According to r2SCAN, SrSc2Te4 in Pnma has a volume of 31 Å³ per atom. At the PBEsol level, La2PdPtGe2N2 in #115 (uniaxially strained by -1.6% along [110]) shows a volume of 17 Å³ per atom. At the r2SCAN level, Sr3Ca3As4P2 in P-62m shows a volume of 28 Å³ per atom. At the r2SCAN level, Mg4Pd5Cu in #123 shows a volume of 15 Å³ per atom. At the r2SCAN level, Sc4N3 in #15 shows a volume of 13 Å³ per atom. According to r2SCAN, Sc2Hf4AsP in #12 (SL with (m, n) = (2, 2)) has a volume of 20 Å³ per atom. According to LDA, Sc2C in R-3m has a volume of 17 Å³ per atom. At the r2SCAN0 level, NaBa2Cu3S5 in #12 shows a volume of 21 Å³ per atom. Experimentally, it has a volume of 21.12 Å³/atom (150 K, diffraction). According to r2SCAN, TaNi2Cu in #59 has a volume of 12 Å³ per atom. According to r2SCAN, L21 Zr2TiAl has a volume of 20 Å³ per atom. According to HSE06, α-lithium aluminum hydride has a volume of 11 Å³ per atom. Experiment gives it a volume of 11.47 Å³/atom (diffraction). At the r2SCAN level, TiSnO4 in #119 shows a volume of 13 Å³ per atom. According to r2SCAN, Zr3Ru2CuIn3 in #189 has a volume of 19 Å³ per atom. According to MACE-MPA-0 (machine-learned potential), Ag2HgGeO4 in #42 has a volume of 16 Å³ per atom. At the r2SCAN+rVV10 level, KSrInTe3 in #63 shows a volume of 38 Å³ per atom. According to PBEsol, TiTa2Mo in #221 has a volume of 17 Å³ per atom. According to r2SCAN, NpIr2P2 in #129 has a volume of 16 Å³ per atom. According to r2SCAN+rVV10, NaAgSnBr6 in P312 has a volume of 30 Å³ per atom. At the r2SCAN+rVV10 level, Pd(O2)F2 in P-1 shows a volume of 12 Å³ per atom. At the r2SCAN level, ZrPdIn2 in #63 shows a volume of 20 Å³ per atom. According to r2SCAN, Cd9O2S7 in #115 has a volume of 23 Å³ per atom. According to SCAN, hcp vanadium has a volume of 13 Å³ per atom. In the lab, V (Im-3m) shows a volume of 13.83 Å³/atom (298 K, diffraction). At the PBEsol level, Na2SrSe2 in #164 shows a volume of 27 Å³ per atom. According to PBEsol, Sr3Al3Si2SbO14 in P321 has a volume of 13 Å³ per atom. According to PET-OMat-S (machine-learned potential), Pd3Co7 in C2/m has a volume of 12 Å³ per atom. According to PBEsol, Re2N in #194 has a volume of 11 Å³ per atom. At the r2SCAN level, La2CoCu3 in #25 shows a volume of 20 Å³ per atom. At the r2SCAN+rVV10 level, Rb2SnTe4 in P21/c shows a volume of 41 Å³ per atom. According to r2SCAN, TiFe2Al5 in #139 has a volume of 14 Å³ per atom. According to HSE06, YZrFeAl3 in R3m (remark: doubtful) has a volume of 19 Å³ per atom. At the r2SCAN level, Sr6BiO8 in Fm-3m shows a volume of 18 Å³ per atom. At the MS-PBEl level, Nb2RuPd3Si4 in P-4m2 (at 15 GPa) shows a volume of 14 Å³ per atom.